Calculations on KMnVCl6 (space group P312) with r²SCAN+U+rVV10 yield a magnetisation of 0.34 T. Calculations on SnPb2CaTe4 (space group P4/mmm) ((001) in-plane biaxial strain of -1.2%) with TPSS yield a volume of 33.3 Å³/atom. Calculations on Ga2Au3Ba (space group Cmcm) with r²SCAN yield an elastic constant (C44) of 29.8 GPa, an elastic constant (C55) of 17.3 GPa and an elastic constant (C66) of 29.2 GPa. With a learned potential, we obtain for a-Ga15Sb19Se37Te29 a density of 5.310 g/cm³ and a number density of 32.028 atoms/nm³. Calculations on a nanosheet of ZrSnO3 (space group R-3) (number of layers: 1) with r²SCAN+rVV10 yield a cleavage energy of 0.24 J/m2. Calculations on Si6SnC2Ge3 (space group Fmm2) with MS-PBEl (remark: doubtful: it includes the strain energy of another functional's geometry) yield an energy of mixing from Si2CGe and Si2SnGe in the Fmm2 structure of 0.890 meV/atom. Calculations on the (010) surface of Sc3Rh (space group Pnma) (8.4 Å film) with PET-OMAD-S (machine-learned potential) yield a surface energy of 1.22 J/m2. Calculations on FeCaSrBaS6 (space group F-43m) with r²SCAN+rVV10 yield a density of states within about 0.2 eV of the Fermi level of 0.502 states/eV per atom, a spin polarisation near the Fermi level of -35.37 % and a largest spin moment on one atom of 2.582 μB. With r²SCAN+rVV10 with HSE06 band edges, we obtain for the orthorhombic SiSe2 (010)/antiferroelectric PbZrO3 (001) heterointerface a valence offset (film less substrate) of -1.05 eV and a conduction offset (film less substrate) of -1.93 eV. Calculations on Am2SrK3O6 (space group C2/m) with r²SCAN yield a sizes of spin moments (with spin-orbit coupling, Am) of 4.85 μB and a net spin moment (with spin-orbit coupling) of 10.66 μB per formula unit. With HSE06+D3, we obtain for RbH3Se2O6 (space group P2_12_12_1) a volume of 13.5 Å³/atom. In the lab, it shows a volume of 13.84 Å³/atom (diffraction). Calculations on orthorhombic ScLaO3 with r²SCANh yield a volume of 13.3 Å³/atom. In the lab, it shows a volume of 13.31 Å³/atom (diffraction).